Task: estimate the hybrid DFT (HSE06) result for monoclinic In2GeSiO6 (C2).
Answer: energy of formation -1.82 eV per atom

Task: estimate the DFT (r2SCAN) result for LiOH (P42).
Answer: energy of formation -1.60 eV per atom
Experimentally, LiOH (tetragonal, P4/nmm) has a formation enthalpy of -487.2 kJ/mol (298 K).

Q: What does DFT (PBE) give for tetragonal VKO2 (I-42d)?
A: The energy of formation is -1.95 eV per atom.

Q: What does DFT (r2SCAN) give for cubic MoLiCsO4?
A: The energy of formation is -2.25 eV per atom.

Q: What does r²SCAN+U give for tetragonal Cr2Lu2O7 (I41/a)?
A: The energy of formation is -2.92 eV per atom.

Task: estimate the r²SCAN+U+rVV10 result for monoclinic Mn4AsCl5 (P2/m).
Answer: energy of formation -1.18 eV per atom

Q: What does DFT (r2SCAN) give for Ru3As2P4 (Pnnm)?
A: The energy of formation is -0.60 eV per atom.

Q: What does DFT (r2SCAN) give for tetragonal AlKSiS4 (I-4)?
A: The energy of formation is -1.17 eV per atom.

Q: What does DFT (r2SCAN) give for CaBi2 (Cmmm)?
A: The energy of formation is -0.60 eV per atom.

Task: estimate the hybrid DFT (HSE06) result for BiCuSe2 (R-3m).
Answer: energy of formation -0.25 eV per atom
In the lab, BiCuSe2 (phase not stated) shows a formation enthalpy of -105.9 kJ/mol (298 K, EMF).

Q: What does r²SCAN+rVV10 give for rhombohedral Pt2RbS3 (R-3m)?
A: The energy of formation is -0.79 eV per atom.

Q: What does PET-OMAD-S (machine-learned potential) give for trigonal WGeC2 (P3m1)?
A: The energy of formation is 0.63 eV per atom.

Q: What does DFT (r2SCAN) give for tetragonal In4La3Ge (I4/mcm)?
A: The energy of formation is -0.73 eV per atom.

Task: estimate the DFT (PBE) result for tetragonal Al2Ru (I4/mmm).
Answer: energy of formation -0.65 eV per atom

Q: What does PET-OMat-S (machine-learned potential) give for L12 Al3Sc (Pm-3m)?
A: The energy of formation is -0.45 eV per atom.
As measured, it has a formation enthalpy of -174 kJ/mol, or -0.451 eV/atom (L12 ordered cubic, 300 K).

Task: estimate the revPBE result for cubic Sn3Mg8Ge (Pm-3m).
Answer: energy of formation -0.18 eV per atom